DFT results

- orthorhombic LiAgS in Cmme, no. 67: PET-OMat-S+D3(BJ) (machine-learned potential) softest optical mode frequency at q = 0 (negative if unstable) 53.82 1/cm
- hexagonal Cr3N in P-6m2, no. 187: LDA net spin moment 0.0 μ_B/atom
- AgGeSeS2 in C2/m: r²SCAN+rVV10 stiffness matrix element C44 19.5 GPa, stiffness matrix element C55 8.2 GPa, stiffness matrix element C66 7.8 GPa, stiffness matrix element C15 2.5 GPa, stiffness matrix element C25 3.6 GPa, stiffness matrix element C35 -0.2 GPa
- orthorhombic BiTaO4, Ta-on-Bi antisite defect (Ta(Bi)): HSE06 transition level ε(-1/-2) measured from the VBM 3.73 eV, transition level ε(-1/-2) measured down from the CBM 0.72 eV
- rhombohedral CuGePS in R3m, no. 160: HSE06 average volume per atom 19 Å3/atom
- LaF3 in P63cm, (11-20) surface, ending in half a plane of F over F, from the bulk band edges: HSE06 valence band maximum below the vacuum level 10.0 eV; vs experiment: LaF3 (P-3c1): surface ionisation energy 11.7 eV (film, ultraviolet photoemission threshold)
- I-42d CdGeAs2(100) on P-4m2 InGaAs2(001) [zincblende (100)], fit 3: r²SCAN+rVV10 distance between the closest film and substrate atoms 2.41 Å
- cubic Cs2RbLuCl6 in Fm-3m, no. 225: r²SCAN+rVV10 energy separation between the two highest valence bands 0.00 eV